Sr<sub>4</sub>Zn<sub>6</sub>F<sub>19</sub> (I23)
functional: r2SCAN meta-GGA
principal EFG component V<sub>zz</sub> at the Sr site: 0.34 ×10²¹ V/m²
(V<sub>xx</sub> − V<sub>yy</sub>)/V<sub>zz</sub> at the Sr site: 0.00
magnitude of the Sr quadrupole coupling constant: 2.51 MHz
highest Sr NQR frequency: 0.419 MHz
principal EFG component V<sub>zz</sub> at the Zn site: 3.55 ×10²¹ V/m²
(V<sub>xx</sub> − V<sub>yy</sub>)/V<sub>zz</sub> at the Zn site: 0.58

tellurium disulfide (C2)
functional: r2SCAN+rVV10
slope of E<sub>g</sub> versus pressure: -166 meV/GPa
calculated volume deformation potential of the band gap a<sub>V</sub>: 2.31 eV
calculated rate of change of the minimum vertical gap with the natural logarithm of volume: 2.82 eV
incompressibility K: 13.9 GPa

Lu<sub>2</sub>TiO<sub>5</sub> (C2/c), valence-band holes
functional: r2SCAN+SOC
max. power factor/τ (T = 300 K): 12 ×10¹⁰ W/(m K² s)
max. power factor/τ (T = 600 K): 18 ×10¹⁰ W/(m K² s)
max. power factor/τ (T = 900 K): 18 ×10¹⁰ W/(m K² s)

V<sub>2</sub>Ni<sub>6</sub>Cu (P4<sub>2</sub>/mnm)
functional: r2SCAN meta-GGA
unscreened free-carrier plasma energy ħω_p: 2.48 eV
smallest eigenvalue of the unscreened plasma frequency tensor: 2.36 eV
lowest plasmon energy ħω_pl: 12.78 eV
solar energy absorption of an opaque layer: 34 %
visible light transmission (VLT) through a 10 nm film: 9 %
width of the photon-energy range with hyperbolic dispersion: 0.00 eV

V<sub>5</sub>Te<sub>8</sub> (C2/m)
functional: r2SCAN+rVV10
ΔE<sub>f</sub>: -0.56 eV/atom

CeRh<sub>2</sub>Si (Cmcm)
functional: r2SCAN meta-GGA
Si 3p orbital occupancy per atom: 2.6
occupied Si 3p band center relative to the Fermi level: -3.71 eV

Rb2PtS2 (Immm), (001) surface, ending in Rb over PtS2
functional: r2SCAN+rVV10
remark: The ionisation energy lies outside the usual range, so it may be wrong
occupied surface-state energy relative to the VBM: 0.13 eV
directionally averaged tensile surface stress: 0.4 N/m

BaGeSi<sub>3</sub>O<sub>9</sub> (P-6c2), substitutional F impurity at the O site, site 12l at 0.1 0.43 0.11, in the growth that favours it most
functional: r2SCAN with HSE06 band edges
formation energy at the VBM for charge state +1: -2.01 eV
formation energy at the VBM for charge state 0: 3.07 eV
formation energy at the VBM for charge state -1: 7.47 eV

ordered Sr<sub>0.5</sub>Ca<sub>0.5</sub>TiO<sub>3</sub> (Pmc2<sub>1</sub>), valence-band holes
functional: HSE06+SOC
Seebeck coefficient at 300 K and a carrier concentration of 1e+18 cm⁻³: 752 uV/K
Seebeck coefficient at 300 K and a carrier concentration of 1e+19 cm⁻³: 554 uV/K
Seebeck coefficient at 300 K and a carrier concentration of 1e+20 cm⁻³: 357 uV/K
Seebeck coefficient at 300 K and a carrier concentration of 1e+21 cm⁻³: 174 uV/K

ordered AlAs<sub>0.5</sub>P<sub>0.5</sub> (P-4m2), valence-band holes
functional: HSE06+SOC
Seebeck coefficient at 300 K and a carrier concentration of 1e+18 cm⁻³: 508 uV/K
Seebeck coefficient at 300 K and a carrier concentration of 1e+19 cm⁻³: 317 uV/K
Seebeck coefficient at 300 K and a carrier concentration of 1e+20 cm⁻³: 156 uV/K
Seebeck coefficient at 300 K and a carrier concentration of 1e+21 cm⁻³: 56 uV/K

Nb in Ag
functional: r2SCAN meta-GGA
change in stacking fault energy per unit solute concentration: 0.317 mJ/m² per at.%
pure-metal stacking-fault energy: 18.212 mJ/m²
ΔV per solute atom: 2.103 Å^3

CoCu3Sn4 (P-3m1)
functional: DFT (PBEsol)
ΔE<sub>f</sub>: -0.07 eV/atom

hexagonal magnesium diboride
functional: PBE0
ΔE<sub>f</sub>: -0.12 eV/atom
measured: formation enthalpy -55.66 kJ/mol (calorimetry)

Ca<sub>3</sub>Ga<sub>3</sub>N<sub>5</sub> (P-1)
functional: r2SCAN meta-GGA
formation energy relative to the convex hull: 35 meV/atom
cohesive energy per atom: 4.36 eV/atom
crystallographic density D<sub>x</sub>: 4.37 g/cc

Zr<sub>3</sub>PdNiCuAl<sub>3</sub> (P-6)
functional: HSE06 hybrid DFT
calculated band gap: 0.00 eV

NaLiTe (Pnma)
functional: r2SCAN+rVV10
average electron effective mass: 0.25 m_0

NbTeBr (C2/m)
functional: r2SCAN+D4
ΔE<sub>f</sub>: -0.83 eV/atom

half-Heusler HfRhSb, conduction-band electrons
functional: HSE06+SOC
Seebeck coefficient at 900 K and a carrier concentration of 1e+18 cm⁻³: -770 uV/K
Seebeck coefficient at 900 K and a carrier concentration of 1e+19 cm⁻³: -576 uV/K
Seebeck coefficient at 900 K and a carrier concentration of 1e+20 cm⁻³: -378 uV/K
Seebeck coefficient at 900 K and a carrier concentration of 1e+21 cm⁻³: -187 uV/K

Sr<sub>2</sub>MgNi<sub>3</sub>Ge<sub>4</sub> (P-4m2)
functional: r2SCAN meta-GGA
remark: metallic, and in good metals electrons carry most of the heat
B/G: 1.85
longitudinal speed of sound: 4.89 km/s
transverse wave speed c<sub>T</sub>: 2.74 km/s
average sound velocity: 3.05 km/s
Debye temperature T<sub>D</sub>: 344 K
minimum lattice thermal conductivity: 0.83 W/mK

ZrFe<sub>3</sub>Ge<sub>2</sub> (P2<sub>1</sub>/m), (101)-oriented surface
functional: r2SCAN meta-GGA
vacuum work function: 4.14 eV

Na<sub>3</sub>Ca<sub>2</sub>AuO<sub>6</sub> (C2/m)
functional: r2SCAN meta-GGA
Au 5d orbital occupancy per atom: 8.3
occupied Au 5d band centre relative to the VBM: -5.03 eV
O 2p orbital occupancy per atom: 5.2
occupied O 2p band centre relative to the VBM: -1.46 eV

Ag<sub>4</sub>TeO<sub>5</sub> (I-4m2)
functional: r2SCAN meta-GGA
crystallographic density D<sub>x</sub>: 6.82 g/cc
decomposition energy (negative if stable): 54 meV/atom
cohesive energy per atom: 3.29 eV/atom

Nb<sub>2</sub>W<sub>8</sub>Mo (C2/m), (001)-oriented surface, 13.7 Å film
functional: HSE06 hybrid DFT
vacuum work function: 3.87 eV

Ta<sub>3</sub>Si (P4<sub>2</sub>/n), (101)-oriented surface
functional: r2SCAN meta-GGA
specific surface energy: 2.85 J m-2